Formula  Space group  Case  Theory  Remark  Result  experiment
bcc Mo(110) contact to mullite-type Bi2Al4O9(010), fit 2  -  -  r2SCAN+rVV10 with HSE06 band edges  this method failed a lab check: a barrier's change between two metals on one substrate  electron injection barrier 1.13 eV; hole injection barrier 2.73 eV  -
CrRh8Pt2  C2/m  -  r²SCAN  -  average volume per atom 14 Å³/atom  -
NaZnUN3  P21/m  -  HSE  -  calculated VBM–CBM gap 2.3 eV  -
KNaZnCl4  P21/m  -  r2SCAN + SOC  -  SOC-induced valence-band spin splitting 0.00 meV; linear-in-k valence-band spin-splitting parameter 0.00 eV Å; SOC-induced conduction-band spin splitting 0.00 meV; conduction-band spin-splitting coefficient α 0.00 eV Å  -
CaNi4Sb12  Im-3  -  r²SCAN  -  mean Bader basin volume V_Bader of Ca 15.3 Å3; mean Bader basin volume V_Bader of Ni 14.1 Å3; mean Bader basin volume V_Bader of Sb 27.2 Å3  -
carbon  Fd-3m  Si_C–Mg_C pair  HSE  -  binding energy Eb for Fermi energy at the valence band edge (energy released on pairing) 1.24 eV; binding energy Eb for Fermi energy at mid-gap (energy released on pairing) 1.86 eV; binding energy Eb for Fermi energy at the conduction band edge (energy released on pairing) -1.62 eV; binding energy Eb for neutral defects (energy released on pairing) 2.41 eV  -
sillenite-type Bi12TiO20  -  -  r²SCAN  -  electron effective mass for density of states calculations 1.5 m₀; conduction-band effective DOS at room temperature 4.8e+19 per cm³; energy difference between the first and second conduction bands 0.00 eV; effective hole mass 1.4 m₀; valence-band density-of-states effective mass 2.8 m₀; effective density of states at the valence band edge at room temperature 1.2e+20 per cm³  -
Fm-3m Ag(100) on C2/m BiSe2(100)  -  -  r2SCAN+rVV10 with HSE06 band edges  this method failed a lab check: a barrier's change between two metals on one substrate  hole injection barrier 0.718 eV  -
K2NaGeOF5  I4mm  (110)-plane biaxial strain: +1.5%  r²SCAN  -  hole effective mass (harmonic mean over directions) 2.753 m₀; strain energy 1.338 meV per atom; ⟨σ∥⟩ (tension positive) 1.384 GPa  -
NbRu2Al  P4/mmm  -  revTPSS  -  average volume per atom 15 Å³/atom  NbRu2Al (Fm-3m): volume = 14.43 Å³/atom (diffraction)
VW  Cmmm  -  r²SCAN  -  formation energy per atom -0.1 eV per atom  -
YPd2Ge2  I4/mmm  neutral Pd vacancy, Pd-rich  r²SCAN  -  E_f 1.3 eV  -
tetragonal silicon disulfide  -  (110)-plane biaxial strain: +0.8%  r²SCAN  -  strain energy 0.488 meV per atom; ⟨σ∥⟩ (tension positive) 0.491 GPa  -
Sc5Mg4Hf  P4/mmm  -  r²SCAN  -  shear modulus of elasticity 30.3 GPa; Young's modulus E 76.8 GPa; lateral contraction ratio ν 0.27; density ρ 3.55 g cm⁻³; B 54.8 GPa; elastic anisotropy index Aᵁ 3.6  -
a-IGZO (Zn:Ga:In = 41:32:27)  -  -  r2SCAN+rVV10  a learned potential made the glass  electronic dielectric constant εel 4.04; ε_static 14.6  -
ScSb3Se4Te2  Cm  two-dimensional crystal, thickness 1 layer  r²SCAN  -  calculated VBM–CBM gap 1.1 eV  -
LaInSnGe  Pmmm  -  r²SCAN  -  ρ × λ (worst axis) 12.7 ×10⁻¹⁶ Ω m²  -
MoAl12  Im-3  -  r²SCAN  -  average volume per atom 16 Å³/atom  -
Ba4Ce2In2O11  Pm  (010) surface  r²SCAN  -  surface ionization potential (IP) 3.5 eV  -
Ag2Te4O11  P-1  -  HSE  -  calculated Eg^dir 2.95 eV; calculated electronic band gap Eg with SOC included 2.79 eV  -
ullmannite-type BiIrSe  -  -  r²SCAN  -  Bi root mean square displacement (1D RMSD) at 0 K 0.028 Å; Ir root mean square displacement (1D RMSD) at 0 K 0.027 Å; Se root mean square displacement (1D RMSD) at 0 K 0.035 Å  -
TiTa4Re5  P4/mmm  -  r²SCAN  -  density of states within about 0.2 eV of the Fermi energy 0.456 states/eV per atom; shear modulus (VRH average) 135.3 GPa; VRH-averaged elastic modulus E 350.0 GPa; C11 495.1 GPa; C12 178.3 GPa; C13 176.4 GPa  -
Fe3Rh2Ga3  R3m  partner: MgO(001), face: (1 0 4)  r²SCAN  -  adhesion energy per unit area on MgO(001) from r2SCAN DFT 1.37 J m⁻²; Wad/W_coh on MgO(001) (r2SCAN) 0.35  -
Mg2HfO4  C2/m  (100)-plane biaxial strain: -2.25%  r²SCAN  -  calculated smallest direct gap 4.574 eV  -